Computed values

crystal	symmetry	case	lab value	functional	remark	result
Ti8CN	No. 225	-	-	HSE06	-	bulk modulus 168 GPa
SiCH2Cl3	P21/c	-	-	HSE06	-	calculated lowest direct bandgap 7.01 eV; calculated Eg^SOC 6.89 eV
Ca4Nb2O9	No. 14	native O interstitial (O_i)	-	r2SCAN with HSE06 band edges	further charges may be stable	luminescence band width at 300 K for capture of a hole by the defect with charge -2 0.67 eV
C8H12NNaO10	No. 2	-	-	r2SCAN+rVV10	-	average volume per atom 9.3 Å3/atom
Cs3I2Cl	P-3m1	-	-	r2SCAN+rVV10	-	mh (∥ ab) 3.4 m_0; effective mass of holes in the c direction 36 m_0
lithium magnesium germanate	No. 31	at 600 K	-	r2SCAN	-	κph 8.4 W/mK; lattice contribution to thermal conductivity in the isotopically pure limit 8.6 W/mK; lattice thermal conductivity at a grain size of 100 nm 6.5 W/mK; lattice contribution to the thermal diffusivity 2.4 mm²/s; CV 3.50 MJ/(m³ K); heat-capacity-weighted mean anharmonic linewidth relative to frequency (%) 2.4
MgNiTiO(PO4)2	No. 62	-	-	r2SCAN+U	-	abs(CQ) for Ni 2.18 MHz; highest Ni NQR frequency 1.25 MHz; principal EFG component Vzz at the Ti site -3.50 ×10²¹ V/m²; Ti-site field-gradient asymmetry parameter 0.38; abs(CQ) for Ti 20.9 MHz; highest Ti NQR frequency 4.42 MHz
Ge3Pb8C	No. 156	-	-	N12-SX	-	calculated E_gap 0.00 eV
Y4GeSi3O14	No. 6	(101) slab	-	r2SCAN	-	surface energy per unit area 1.07 J/m^2
Ge2SeTe	No. 31	+2.4% biaxial strain in the (010) plane, other dimensions held	-	r2SCAN+rVV10	-	electron effective mass 0.26 m_0
chalcopyrite CuGaS2	I-42d	-	bulk modulus 96 GPa	r2SCAN+D4	-	bulk modulus 89 GPa
glassy Ta0.5La0.25Nb0.25O2.25	-	-	-	r2SCAN+rVV10	a learned potential made the glass	harmonic heat capacity at 500 K 0.391 kJ/(kg K); harmonic heat capacity at 600 K 0.404 kJ/(kg K)
PbMgTeO6	P-31c	-	-	HSE06	-	calculated E_gap 1.67 eV
HoAgTe2	No. 113	-	-	r2SCAN+rVV10	4f levels left out	rate of change of the band gap with pressure -25.5 meV/GPa; calculated ∂Eg/∂(ln V) 1.25 eV; calculated direct-gap volume deformation potential aV 0.96 eV; hydrostatic bulk modulus 49.0 GPa
β-gallium oxide	-	Ag_i migration, q=+1	-	RPA+ on HSE06's orbitals	this method missed its lab check	energy barrier to migration along [0 1 0] 0.06 eV
HfNb11	Cmmm	-	-	r2SCAN	-	ωp 6.04 eV; root-mean-square Fermi velocity 4.26 ×10⁵ m/s; ρ0λ product 6.24 ×10⁻¹⁶ Ω m²; lowest Drude plasma frequency 5.48 eV; maximum Drude plasma frequency 6.90 eV; electrical resistivity times electron mean free path (ρ·λ) for transport along the best axis 4.77 ×10⁻¹⁶ Ω m²
YSc2Au3	P4/mmm	-	-	r2SCAN	-	E_f -0.87 eV/atom
Co (0001)/tetragonal zirconia-type HfO2 (001)	-	-	-	r2SCAN+rVV10 with HSE06 band edges	-	n-type SBH 1.88 eV
Ti4AuSnN2	No. 187	-	-	r2SCAN	-	average Bader charge of Ti 1.50 e; average Bader charge of Au -1.24 e; average Bader charge of Sn -0.92 e; average Bader charge of N -1.93 e
P-62m Pd2Si(0001) on Fm-3m RbCl(100)	-	-	-	r2SCAN+rVV10	this method failed a lab check: work of separation	work of separation 0.43 J/m^2
SmIr2Si2	No. 139	P as a dilute alloying solute	-	r2SCAN	it replaces Si; with a chemical potential of -1.43 eV for the replaced atom	impurity solution energy relative to its pure element -1.21 eV
KRhTe2	No. 164	(10-10) slab, 10.6 Å film	-	PBEsol	-	surface energy per unit area 0.48 J/m^2
Mg5Ag4	No. 139	-	-	r2SCAN	-	Mg–Ag nearest-neighbor distance 2.82 Å
Pd3BiSe	Imma	-	-	r2SCAN	-	worst-axis ρ0λ 19.6 ×10⁻¹⁶ Ω m²